{"formula": "tetragonal K2CaMgAs2", "sg": "P-4m2", "xc": "r²SCAN", "computed minimum direct band gap [eV]": 1.781}
{"formula": "hexagonal Sn6SiO8", "sg": "P6_3mc", "xc": "r²SCAN", "n(Sn 5s) per atom summed over filled states": 1.5, "occupied Sn 5s band center relative to the valence band maximum [eV]": -4.28, "n(Sn 5p) per atom summed over filled states": 1.3, "occupied Sn 5p band center relative to the valence band maximum [eV]": -3.02, "n(Si 3p) per atom summed over filled states": 0.9, "occupied Si 3p band center relative to the valence band maximum [eV]": -5.33}
{"formula": "hexagonal Sc3Ru2PdSn3", "sg": "P-62m", "xc": "r²SCAN", "absorption cross section per particle volume (C_abs/V) for a small sphere immersed in water, 400 to 700 nm [μm²/μm³]": 12, "absorption cross section per particle volume (C_abs/V) for a small sphere immersed in water, 700 to 1350 nm [μm²/μm³]": 5.5}
{"formula": "UPd2Ge2", "sg": "I4/mmm", "xc": "r2SCAN+SOC", "magnetic moment [μB/atom]": 0.00}
{"formula": "hexagonal YbHgSn", "sg": "P6_3mc", "case": "hole transport", "xc": "r2SCAN + SOC", "remark": "The undoped crystal's own electrons and holes change the coefficient by 10 μV/K or more up to 10²¹ per cm³ at 300 K, up to 10²¹ at 600 K and up to 10²¹ at 900 K, and the second set's often at heavier doping and lower temperature too. Those values, of which some even have their sign reversed, hang on the overlap, and on giving electrons and holes the same relaxation time. r2SCAN can close a real gap", "900 K Seebeck coefficient when doped to 1e+18 carriers per cubic centimeter [uV/K]": -75, "900 K Seebeck coefficient when doped to 1e+19 carriers per cubic centimeter [uV/K]": -75, "900 K Seebeck coefficient when doped to 1e+20 carriers per cubic centimeter [uV/K]": -76, "900 K Seebeck coefficient when doped to 1e+21 carriers per cubic centimeter [uV/K]": -81}
{"formula": "hexagonal BaFCl", "sg": "P-6m2", "xc": "HSE06+BSE", "binding energy of the lowest Q = 0 exciton [eV]": 0.777, "E_opt (first bright exciton) [eV]": 5.487, "n(589 nm) with excitonic effects": 1.827, "experimental value": "BaFCl (tetragonal, P4/nmm): refractive index 1.64 (single value)"}
{"formula": "tetragonal LaPt3As", "sg": "P4/nmm", "xc": "r2SCAN+rVV10", "remark": "with spin-orbit coupling", "formation energy ΔEcp relative to the most competing phases [meV/atom]": 41}
{"formula": "orthorhombic Cs2Au2SnS4", "sg": "Fddd", "xc": "HSE06", "computed bandgap [eV]": 2.99}
{"formula": "monoclinic Sc5HfN5", "sg": "C2/m", "xc": "r²SCAN", "interstitial electron count per f.u.": 0.64}
{"formula": "rhombohedral Sr2IrSi", "sg": "R3m", "xc": "r2SCAN+rVV10", "N(EF) with SOC [per eV per atom]": 0.70}
{"formula": "10H-ZnS", "sg": "P6_3mc", "case": "(11-20)-plane biaxial strain: +1.5%, cell clamped out of plane", "xc": "DD-r2SCANH", "computed bandgap [eV]": 3.77, "experimental value": "unstrained ZnS (phase not stated): band gap 3.68 eV (300 K, direct)"}
{"formula": "rhombohedral Sc4IrPd2Sn", "sg": "R-3m", "xc": "r²SCAN", "imaginary part of the interband dielectric function at 0.5 eV": 54, "imaginary part of the interband dielectric function at 0.75 eV": 63, "imaginary part of the interband dielectric function at 1 eV": 38, "imaginary part of the interband dielectric function at 1.25 eV": 23, "imaginary part of the interband dielectric function at 1.5 eV": 15, "imaginary part of the interband dielectric function at 2 eV": 11}
{"formula": "trigonal TaMoSSe3", "sg": "P3m1", "xc": "LAK", "N(E) within ~0.4 eV of EF [states/eV per atom]": 0.327}
{"formula": "Co6Pd2B", "sg": "P4/mmm", "xc": "r²SCAN", "calculated density [g/cm³]": 8.96, "formation energy ΔEcp relative to the most competing phases [meV/atom]": 211, "atomization energy per atom [eV atom⁻¹]": 4.64, "density of states at the Fermi level [per eV per atom]": 0.68}
{"formula": "hexagonal Rb2Y3BO4N2", "sg": "P6_3/mmc", "xc": "an estimate of Ce³⁺'s light (PBEsol ΔSCF and a learned potential's force constants)", "Ce(III) luminescence Stokes shift (est.) [eV]": 0.23, "estimated spectral width of each of the two luminescence bands of trivalent cerium at room temperature [meV]": 206}
{"formula": "monoclinic Ni6AuZn5", "sg": "P2/m", "case": "(0 0 1) slab, film thickness 12.5 Å", "xc": "BEEF-vdW", "remark": "doubtful: it includes the strain energy of another functional's geometry", "surface formation energy [J/m^2]": 1.35}